Computed values

[MACE-MPA-0 (machine-learned potential)] Sc4AsS4 (C2/m), +1.5% uniaxial strain along [100]: atomic volume = 20.8 Å^3/atom
[r2SCAN] CrNi3Cu (C2/c): atomic volume = 11.1 Å^3/atom
[r²SCAN+D4] Li2MgZnN2 (R3m): atomic volume = 9.8 Å^3/atom
[PET-OMat-S (machine-learned potential)] SnGe5C2 (Cmm2): atomic volume = 18.6 Å^3/atom
[r²SCAN+U] K2GaV3O10 (Pna21): atomic volume = 14.5 Å^3/atom
[r2SCAN] Zn29In2O32 (Amm2): atomic volume = 11.6 Å^3/atom
[MACE-MPA-0 (machine-learned potential)] Ti3Mn3O (P31m), SL with (m, n) = (1, 1): atomic volume = 15.7 Å^3/atom
[r2SCAN] Na4ReO5 (P-1): atomic volume = 11.6 Å^3/atom
[r²SCAN+U] In3NpCl6 (P21/c): atomic volume = 32.6 Å^3/atom
[LDA] CdZn3O4 (P-4m2), -0.75% biaxial strain in the (001) plane: atomic volume = 12.3 Å^3/atom
[PBEsol] Ag (elemental silver), biaxial ε∥ = +0.75%, (110) plane: atomic volume = 16.8 Å^3/atom; vs lab value: unstrained Ag (Fm-3m): volume 17.05 Å³/atom (293 K, diffraction)
[MACE-MPA-0+D3(BJ) (machine-learned potential)] gamma-indium(II) selenide (R3m), biaxial ε∥ = +1.2%, (10-10) plane: atomic volume = 30.7 Å^3/atom
[r²SCAN+rVV10] InTeI (P21/c): atomic volume = 39.0 Å^3/atom; vs lab value: volume 38.96 Å³/atom (diffraction)
[r2SCAN] Ca2RuZnN (P4/mmm): atomic volume = 18.7 Å^3/atom
[r2SCAN] HfMo5 (Cmmm): atomic volume = 16.4 Å^3/atom
[r2SCAN] YHfZr2P4 (P2/m): atomic volume = 19.2 Å^3/atom
[r²SCAN0] V5Ge3 (I4/mcm): atomic volume = 14.6 Å^3/atom; vs lab value: V5Ge3 (P63/mcm): volume 14.23 Å³/atom (diffraction)
[r²SCAN+SOC] Hf4RhZn (P4/mmm), biaxial ε∥ = +1%, (001) plane: atomic volume = 19.2 Å^3/atom
[r2SCAN] Nb6Si5 (Ibam): atomic volume = 15.7 Å^3/atom
[r2SCAN] K3ReO2(CN)4 (P-1): atomic volume = 19.1 Å^3/atom; vs lab value: volume 19.21 Å³/atom (diffraction)
[r²SCAN+rVV10] AgBiO3 (R-3): atomic volume = 14.4 Å^3/atom; vs lab value: volume 14.81 Å³/atom (diffraction)
[vdW-DF-cx] alpha-trimagnesium diantimonide: atomic volume = 26.1 Å^3/atom; vs lab value: volume 26.18 Å³/atom (diffraction)
[r2SCAN] Si4P4SeS (Cm): atomic volume = 20.8 Å^3/atom
[MACE-MPA-0 (machine-learned potential)] Cu2AlBiO6 (R3): atomic volume = 11.1 Å^3/atom